Q: What does r2SCAN shifted to the HSE06 gap give for double perovskite LiPr2OsO6?
A: The refractive index at 589 nm (at 5° from c) is 2.27, the refractive index at 589 nm (at 37° from a) is 2.31 and the refractive index at 589 nm (at 19° from b) is 2.39.

Q: What does PBEsol+D3(BJ) give for MgP4O8 (#2) (remark: doubtful: it includes the strain energy of another functional's geometry)?
A: The formation energy is -1.5 eV per atom.

Task: estimate the r2SCAN+SOC result for conduction electrons in MgIn2Se4 (magnesium indium selenide) (#166) (remark: The undoped crystal's own electrons and holes change the coefficient by 10 μV/K or more up to 10¹⁸ per cm³ at 900 K, and the second set's often at heavier doping and lower temperature too. Those values hang on the gap, and on giving electrons and holes the same relaxation time. r2SCAN usually makes a gap too narrow. HSE06 gives these bands a gap of 1.17 eV).
Answer: Seebeck coefficient at 900 K (doping 1e+18 per cm³) -370 μV/K, Seebeck coefficient at 900 K (doping 1e+19 per cm³) -206 μV/K and Seebeck coefficient at 900 K (doping 1e+20 per cm³) -73 μV/K

Q: What does r2SCAN+SOC give for In2TeSe2 (C2/m) (remark: The undoped crystal's own electrons and holes change the coefficient by 10 μV/K or more up to 10¹⁸ per cm³ at 600 K and up to 10¹⁹ at 900 K, and the second set's often at heavier doping and lower temperature too. Those values, of which some even have their sign reversed, hang on the gap, and on giving electrons and holes the same relaxation time. r2SCAN usually makes a gap too narrow. HSE06 gives these bands a gap of 0.91 eV)?
A: The undoped Seebeck coefficient (600 K) is -231 μV/K and the undoped Seebeck coefficient (900 K) is -171 μV/K.

Task: estimate the r2SCAN+U+rVV10 result for Ni5CoBr12 (C2/m).
Answer: Curie Weiss temperature 31 K

Task: estimate the r2SCAN meta-GGA result for NbMnGe (#189).
Answer: density 7.93 g/cm³, energy above competing phases -58 meV/atom, cohesive energy 4.95 eV/atom and states at Fermi level 0.57 per eV per atom

Task: estimate the PET-OMat-S (machine-learned potential) result for Rh2CdHg3 (#65).
Answer: lowest optical phonon at the zone centre (negative if imaginary) 54.75 cm⁻¹

Q: What does r2SCAN meta-GGA give for ScIr2Ga2 (#127)?
A: The electrons per atom (filled shells, Ga 4p) is 2.3 and the band centre from the Fermi level (filled shells, Ga 4p) is -4.65 eV.

Task: estimate the r2SCAN meta-GGA result for MgZn2S3 (Imm2) (at 300 K).
Answer: cubic forces at classical thermal displacements percent of harmonic 21, four phonon percent of heat carrying phonons scattering 9 and tunnelling percent of conductivity 1

Q: What does r2SCAN meta-GGA give for MnCoSn4 (I422)?
A: The quadrupole coupling size (Co) is 25.4 MHz, the highest NQR line (Co) is 5.45 MHz, the field gradient Vzz (Sn) is -10.5 ×10²¹ V/m² and the field gradient's asymmetry (Sn) is 0.11.

Q: What does r2SCAN meta-GGA give for SrY3Ru (#51)?
A: The site moments (Sr) is 0.11 μB and the site moments (Ru) is -0.05 μB.

Q: What does r2SCAN meta-GGA give for HgBe3S3Se (#160) (uniaxial [11-20] strain of +2%, laterally clamped)?
A: The energy relative to the unstrained cell is 2.734 meV/atom and the uniaxial stress, positive in tension is 2.429 GPa.

Q: What does r2SCAN meta-GGA give for Ni6GaSn (#123)?
A: The field gradient Vzz (Ga) is -0.26 ×10²¹ V/m², the field gradient's asymmetry (Ga) is 0.00, the quadrupole coupling size (Ga) is 1.07 MHz, the highest NQR line (Ga) is 0.537 MHz, the field gradient Vzz (Sn) is 2.51 ×10²¹ V/m² and the field gradient's asymmetry (Sn) is 0.00.

Task: estimate the r2SCAN+rVV10 result for AuS (gold monosulfide) (#12).
Answer: mean Bader charge (Au) 0.30 e and mean Bader charge (S) -0.30 e

Task: estimate the r2SCAN with HSE06 band edges result for a Mg-for-Li substitution (Mg_Li) in Li3NbO4 (lithium orthoniobate) (#13) (site multiplicity 2, Wyckoff letter e, coordinates 0 0.63 0.25).
Answer: unpaired electrons (charge +1) 0.00, unpaired electrons (charge 0) 1 and unpaired electrons (charge -1) 0.00

In the lab, NaCl (Fm-3m) shows a surface ionisation energy of 8.54 eV (photoelectric threshold).
Task: estimate the r2SCAN meta-GGA result for the (210) surface of rock-salt NaCl (a half-occupied layer of NaCl termination above NaCl, from the bulk band edges).
Answer: surface ionization energy 7.0 eV

Q: What does r2SCAN+rVV10 give for K2Se2 (potassium diselenide) (#189)?
A: The hole mass (in the ab plane) is 3.0 m_e and the hole mass (along c) is 0.89 m_e.

Q: What does r2SCAN with HSE06 band edges give for Bi on Pb's site in PbUO4 (Pbcm) (in the growth that favours it most) (remark: further charges may be stable)?
A: The formation energy with Fermi level at valence band top (charge +1) is -1.46 eV and the formation energy with Fermi level at valence band top (charge 0) is 0.35 eV.

Task: estimate the r2SCAN meta-GGA result for Y6CrSi2S14 (#1).
Answer: bulk modulus 72 GPa

Q: What does r2SCAN meta-GGA give for Cu6Zn (#148)?
A: The resistivity at 300 K is 2 μΩ cm.

Task: estimate the r2SCAN+U result for Cr5O8 (#12).
Answer: plasma frequency 1.22 eV, rms Fermi velocity 1.11 ×10⁵ m/s, resistivity times mean free path 39.0 ×10⁻¹⁶ Ω m², lowest plasma frequency 0.75 eV, highest plasma frequency 1.68 eV and resistivity times mean free path along best axis 22.6 ×10⁻¹⁶ Ω m²

Q: What does r2SCAN+rVV10 give for the (20-1) surface of InSbSe3 (#11)?
A: The surface energy is 0.3 J/m².

Task: estimate the r2SCAN+rVV10 shifted to the HSE06 gap result for Tl2In3I5 (#12).
Answer: refractive index at 589 nm (at 44° from c) 2.95, refractive index at 589 nm (at 15° from a) 2.97 and refractive index at 589 nm (along b) 2.97

Task: estimate the r2SCAN+rVV10 result for BaLa2Se4 (#63).
Answer: electrons per atom (filled shells, Ba 5p) 6.0, band centre from the valence band top (filled shells, Ba 5p) -12.17 eV, electrons per atom (filled shells, La 5d) 1.8, electrons per atom (filled shells, La 4f) 0.2, band centre from the valence band top (filled shells, La 4f) -0.86 eV and electrons per atom (filled shells, Se 4p) 4.9

Task: estimate the r2SCAN with HSE06 band edges result for a crystalline Ti3NbC4 electrode on a-HfO2, with 2 interfacial O atoms per nm² (remark: a learned potential made the glass; doubtful).
Answer: hole barrier 4.225 eV

Task: estimate the MACE-MPA-0 (machine-learned potential) result for Ag4SSe (#99).
Answer: shear modulus (Hill average) 8.92 GPa, Young's modulus (Hill average) 23.30 GPa, elastic constant C11 55.20 GPa, elastic constant C12 16.51 GPa, elastic constant C13 8.16 GPa and elastic constant C33 23.23 GPa

Q: What does AM05 give for PbYAgS2Se (#63) (remark: doubtful)?
A: The hole mass (harmonic mean over directions) is 1.087 m_e.

Task: estimate the GGA-PBEsol result for CoNiPt2 (P-6m2) (on the lattice of CoNiCu2).
Answer: net magnetic moment 0.7 μB per atom

Task: estimate the r2SCAN+U result for Ni3MnSc4O12 (#2).
Answer: bulk modulus 197 GPa

Q: What does r2SCAN meta-GGA give for Y2Ru3Si (#166)?
A: The largest spin moment within a sphere is 0.54 μB.

Q: What does r2SCAN+rVV10 give for Cs2ZnSnTe4 (Fddd)?
A: The density is 4.78 g/cm³, the energy above competing phases is 34 meV/atom and the cohesive energy is 2.86 eV/atom.

In the lab, LiSbO3 (Pnna) shows a volume of 10.78 Å³/atom (diffraction).
Q: What does r2SCAN meta-GGA give for LiSbO3 (lithium antimonate) (#148)?
A: The volume is 11 Å³ per atom.